DFT results

Within r²SCAN+U, NaRa2PuO6 (Fm-3m) is found to have a volume of 16.2 Å³ per atom. YBiCoS5 (Cmme) was studied in r²SCAN+rVV10, where its volume equals 22.3 Å³ per atom. ordered In0.4Ga0.2Al0.4As (R3m) was studied in DFT-PBEsol, where its volume equals 24.9 Å³ per atom. CsZn4BiAs2 (P4/mmm) (pressurized to 1 GPa) was studied in DFT-r2SCAN, where its volume equals 24.7 Å³ per atom. MgTiF6 (C2/m) was studied in DFT-PBEsol, where its volume equals 14.3 Å³ per atom. Within DFT-r2SCAN, ZrAu2Al2 (F-43m) is found to have a volume of 17.4 Å³ per atom. Within r²SCAN0, B5N3PAs (Imm2) is found to have a volume of 8.2 Å³ per atom. Ni2Rh5 (I4/mmm) was studied in DFT-r2SCAN, where its volume equals 12.9 Å³ per atom. Within DFT-r2SCAN, B2 IrGa is found to have a volume of 13.9 Å³ per atom. Experiment gives it a volume of 13.55 Å³/atom (diffraction). Zn2AsN3 (Cmc21) was studied in DFT-PBEsol, where its volume equals 11.5 Å³ per atom. Within DFT-r2SCAN, Zr8MoSn2 (Immm) is found to have a volume of 22.3 Å³ per atom. Within SevenNet-0 (machine-learned potential), RuCoNiAl3 (P4mm) is found to have a volume of 12.5 Å³ per atom. Within vdW-DF-cx, Ag8Zr (I4/mmm) is found to have a volume of 17.5 Å³ per atom. Within DFT (LDA), rock-salt LiI is found to have a volume of 24.5 Å³ per atom. In the lab, LiI (Fm-3m) shows a volume of 27.00 Å³/atom (diffraction). Al3Si5N9O (Pbcm) was studied in DFT-HSE06, where its volume equals 10.2 Å³ per atom. Within DFT-HSE06, CuAgCdSnSTe3 (P1) is found to have a volume of 29.7 Å³ per atom.